First-principles data

1T-S2Zr, start: r²SCAN
functional: G0W0@r²SCAN
lowest direct r2SCAN+G0W0 bandgap: 2.80 eV
lowest direct bandgap relative to the fundamental bandgap (one-shot GW from r2SCAN): 0.65 eV

wurtzite BP, (11-20) biaxial strain, ε = +2.4%
functional: PBE0@PBE
calculated bandgap: 2.31 eV
experimental value: unstrained BP (F-43m): band gap = 2.2 eV (powder, optical spectroscopy)

antifluorite K2S
functional: GGA-PBEsol
Hill-averaged Poisson ratio: 0.290
longitudinal sound velocity vl (polycrystalline): 4.272 km/s
aggregate shear-wave velocity VS: 2.325 km/s
Debye temperature from elastic wave velocities: 241.8 K

Sc2Ni3Sn2 (R3m), neutral Ni vacancy, Ni-rich
functional: r²SCAN
energy of formation: -0.01 eV

Cr (Im-3m, cubic), at a pressure of 8 GPa
functional: MEAM (force field)
V/N: 11.5 Å³/atom
experimental value: Cr (Im-3m) at ambient pressure: volume = 11.99 Å³/atom (diffraction)

BiLuO4 (I41/a, tetragonal)
functional: HSE06+D3
V/N: 12.4 Å³/atom

B2CrFeO6 (R-3, rhombohedral)
functional: r²SCAN+rVV10
maximum local magnetic moment: 3.96 Bohr magnetons
saturation magnetization: 0.27 T
ferromagnetic stabilization energy relative to the lowest competing magnetic order: -96 meV per magnetic atom

B1 CTa
functional: GGA-PBEsol
elastic stiffness c44: 183.0 GPa
Hill-averaged Poisson ratio: 0.228
longitudinal sound velocity vl (polycrystalline): 6.685 km/s
aggregate shear-wave velocity VS: 3.970 km/s
Debye temperature from elastic wave velocities: 589.7 K
experimental value: C44 = 153 GPa (B1, single crystal, ultrasonics), Poisson's ratio = 0.24 (face centered cubic), Debye temperature = 572 K (NaCl type, from elastic constants)

Nb2TaTi (P4mm, tetragonal), using the TiTaMo2 cell parameters
functional: r²SCAN
remark: doubtful
intrinsic resistivity at 300 K: 39.6 uOhm cm

3R-MoS2, 2D sheet, 2 monolayers
functional: r²SCAN+D3(BJ)
energy of cleavage: 0.46 J m-2

BaO6Se2Zn (P-1, triclinic)
functional: GGA-PBE
calculated minimum direct band gap: 4.23 eV

AsOsTe (P21/c, monoclinic), spin-restricted
functional: r²SCAN
ΔEf: -0.27 eV atom⁻¹

huntite-type B4Fe3LaO12
functional: r²SCAN
magnetic moment: 0.00 μB/atom

MoO6Rh2 (P42/mnm, tetragonal)
functional: r²SCAN
ρ: 6.85 g cm⁻³
decomposition energy ΔEd (compound minus competing phases): -14 meV per atom
energy of cohesion: 5.16 eV atom⁻¹
electronic density of states at the Fermi level N(EF): 0.27 per eV per atom

LuSi3 (Cmcm, orthorhombic)
functional: r²SCAN+rVV10
ρ: 6.09 g cm⁻³
decomposition energy ΔEd (compound minus competing phases): 96 meV per atom
energy of cohesion: 5.11 eV atom⁻¹
electronic density of states at the Fermi level N(EF): 0.29 per eV per atom

AgHgNO3 (P-6m2, hexagonal)
functional: the Bethe-Salpeter equation (on r²SCAN's bands)
lowest singlet exciton binding energy from the Bethe–Salpeter equation: 0.769 eV
energy separation from S1 to the first bright excitonic state: 366 meV
total oscillator strength of the first bright excitonic transition: 8.61 per nm³
lowest bright exciton oscillator strength for optimally polarised light: 12.9 per nm³
exciton singlet–triplet splitting: 330.2 meV

ordered Hf0.25Zr0.75O2 (Immm, orthorhombic)
functional: GGA-PBE
hole effective mass (harmonic mean over directions): 1.967 mₑ
VRH shear modulus G: 94.66 GPa
polycrystalline Young's modulus (Hill): 245.0 GPa

Li3SbS4 (I-43m)
functional: HSE06
calculated minimum direct band gap: 3.00 eV

Ho4S12Sn3 (R3c, rhombohedral)
functional: r²SCAN+rVV10
ΔEf: -1.44 eV atom⁻¹

Ge2S5Sc2 (P-3m1, trigonal), 2D sheet, 2 monolayers
functional: rev-vdW-DF2
energy of cleavage: 0.29 J m-2

Ag on Ag(100) at −2% strain, at 260 K and 0.5 ML/s
functional: PBE barriers and bonds in kinetic Monte Carlo
log10 island density (cm^-2): 12.71
proportion of seed left uncovered after 1 monolayers: 15.6 %

C (Fd-3m), at 12 GPa
functional: HSE06@PBE
calculated bandgap: 5.34 eV
experimental value: C (diamond, Fd-3m) at ambient pressure: band gap = 5.5 eV (300 K)

CuMo3 (Pm-3m, cubic)
functional: PET-OMat-S (machine-learned potential)
ΔEf: 0.19 eV atom⁻¹

Cs2HgO2 (I4/mmm, tetragonal)
functional: r²SCAN
V/N: 28.6 Å³/atom
experimental value: volume = 27.46 Å³/atom (diffraction)

AuGdPd2 (P4/mmm, tetragonal)
functional: r²SCAN
ρ: 12.99 g cm⁻³
decomposition energy ΔEd (compound minus competing phases): -13 meV per atom
energy of cohesion: 4.73 eV atom⁻¹
electronic density of states at the Fermi level N(EF): 0.18 per eV per atom

K (Im-3m, cubic)
functional: PBE+D4
V/N: 70.6 Å³/atom
experimental value: volume = 75.62 Å³/atom (diffraction)

Mn3Te4Ti (P-3m1, trigonal)
functional: r²SCAN
maximum local magnetic moment: 4.43 Bohr magnetons
saturation magnetization: 0.00 T
ferromagnetic stabilization energy relative to the lowest competing magnetic order: -117.1 meV per magnetic atom

ordered GeS0.5Te0.5 (R3m, rhombohedral), (0001) biaxial strain, ε = +1.5%
functional: LDA
hole effective mass (harmonic mean over directions): 0.111 mₑ
energy difference ΔE with respect to the unstrained lattice: 3.615 meV per atom
avg. in-plane stress (+ = tension): 1.711 GPa

AuCo3N (Pm-3m, cubic)
functional: r²SCAN
maximum local magnetic moment: 1.62 Bohr magnetons
saturation magnetization: 1.06 T
abs(P(EF)): 54 %
ferromagnetic stabilization energy relative to the lowest competing magnetic order: 65 meV per magnetic atom

TiSiC2 (P-4m2)
functional: GGA-PBEsol
CBM effective mass: 0.50 mₑ

InMg2Sc3 (P-3m1, trigonal)
functional: r²SCAN
logarithmic average phonon frequency ω_log in r2SCAN: 16.8 meV
λ⟨ω²⟩ (r2SCAN): 95 meV²

ordered Rb0.4Na0.6N3 (P-1, triclinic)
functional: r²SCAN
decomposition energy ΔEd (compound minus competing phases): 19 meV per atom